Calculated properties

Compound  Space group  System  Method  Remark  Result  measured
alpha-silicon nitride  P31c  magnesium interstitial defect (Mg_{i})  r²SCAN with HSE06 band edges  further charges may be stable  ZPL position for hole capture by a center of charge 0 4.65 eV  -
ScTi2N2  Immm  -  r²SCAN+DMFT at 600 K  -  relative DMFT spectral weight of the magnetic ions at the poorer gap edge (taken as 0 for no gap or a gap set by a wide band) 0.00 %  -
B2 MgAg  Pm-3m  -  LAK  -  formation energy from the elements -0.09 eV atom⁻¹  formation enthalpy = -0.191 eV per atom (at 273 K, by solution calorimetry)
PbZnO3  R-3  -  r²SCAN  -  magnetic moment per atom 0.00 μ_B/atom  -
CeIrH4  C2/c  -  r²SCAN shifted to the HSE06 gap  -  calculated onset–gap separation (E_onset − E_gap) 0.18 eV; lowest photon energy with direct absorption coefficient α_dir ≥ 10 μm⁻¹ 3.89 eV; α at 589 nm (direct transitions only) 0.00 per μm; maximum theoretical PV efficiency for a 0.5-micrometer-thick absorber (direct absorption only) 13.9 %  -
Rb3Au3Bi2  R-3m  -  r²SCAN+rVV10 shifted to the HSE06 gap  -  static refractive index n(0) 3.20; optical permittivity ε_opt 10.3; refractive index at 589 nm 4.60; Δn(λ → ∞) 0.194; refractive-index anisotropy at 589 nm 0.041; lowest photon energy with direct absorption coefficient α_dir ≥ 1 μm⁻¹ 1.69 eV  -
Nb2Ru  I4/mmm  -  SCAN+rVV10  -  volume 16.3 Å^3/atom  -
BaMn2P2  I4/mmm  -  HSEsol  -  effective isotropic shear modulus μ 36.5 GPa; E_iso 90.0 GPa; Poisson coefficient ν in the isotropic approximation 0.234; single-crystal elastic constant C11 130 GPa; single-crystal elastic constant C12 15.6 GPa; single-crystal elastic constant C13 32.0 GPa  -
Ba4RuO6  R-3c  (01-12) surface  r²SCAN  -  surface energy per unit area 0.85 J/m2  -
P63/mmc BaAgSb(10-12) on Pbcn BiVO4(001)  -  -  r²SCAN+rVV10  -  work of separation W_sep 1.18 J/m2; minimum distance across the interface d_min 2.39 Å; interface dipole barrier -1.33 eV  -
L12 Mn3Ge  -  (100) facet, terminated by 2 Mn, with Ge beneath and, on the other side, Mn-terminated, with Ge beneath  r²SCAN  -  mean surface stress (fxx + fyy)/2 (tension positive) 1.1 N/m  -
YPd6Zn6  Immm  -  r²SCAN  -  zz component of the Y electric-field-gradient tensor in its principal axis system 2.79 ×10²¹ V/m²; yttrium electric field gradient (EFG) asymmetry parameter 0.03  -
Mg2GaVO6  R3  -  r²SCAN  -  K0 104 GPa  -
NiSi/6H-SiC (0001)  -  -  r²SCAN with HSE06 band edges  this method failed its lab check  electron injection barrier 1.11 eV; hole injection barrier 1.80 eV  -
Be3WN4  P-3m1  -  r²SCAN  -  crystallographic density Dx 5.88 g/cm^3; decomposition energy ΔEd (compound minus competing phases) 23 meV atom⁻¹; cohesive energy per atom 5.77 eV atom⁻¹  -
SrIrBN  P4/nmm  -  r²SCAN  -  volume 14.3 Å^3/atom  -
usovite-type Ba2CaCuFe2F14  -  -  r²SCAN+U  -  elastic modulus c11 91.1 GPa; elastic modulus c12 45.8 GPa; elastic modulus c13 27.9 GPa; elastic modulus c22 102 GPa; elastic modulus c23 34.2 GPa; elastic modulus c33 107 GPa  -
CmN  Fm-3m  -  r²SCAN  -  volume 16.0 Å^3/atom  -
V6PtAl  Pm-3  -  r²SCAN  -  shear modulus 102 GPa; E-modulus 257 GPa; Poisson's ratio 0.26; crystallographic density Dx 8.04 g/cm^3; B 178 GPa  -
MgZr5Sb3  P63/mcm  -  r²SCAN  -  K0 110 GPa  -
ordered LiTa0.5Nb0.5O3  P4mm  -  r²SCAN  -  Fröhlich coupling constant α for electrons 2.21; binding energy of the electron polaron 190 meV; electron polaron mass 1.1 m0; effective longitudinal optical phonon frequency 84 meV  -
TlAu(IO3)4  C2  -  HSE06  -  calculated smallest direct band-gap energy Eg,dir 3.20 eV; calculated band gap with SOC 3.22 eV; calculated lowest direct bandgap including spin-orbit interaction 3.26 eV  -
Cs3InCl4  Cmcm  -  r²SCAN+rVV10  -  electron DOS mass mde 1.9 m0; 300 K effective density of conduction-band states NC 6.5e+19 cm^-3; energy difference between the first and second conduction bands 0.13 eV; effective hole mass 1.4 m0; effective hole mass for density of states calculations 2.4 m0; valence-band effective DOS at room temperature 9.5e+19 cm^-3  -
YBiO3  R3c  bismuth-site vacancy (V_{Bi}), optimal growth conditions for forming the defect  r²SCAN with HSE06 band edges  -  formation energy (EF = Eg/2) 0.26 eV  -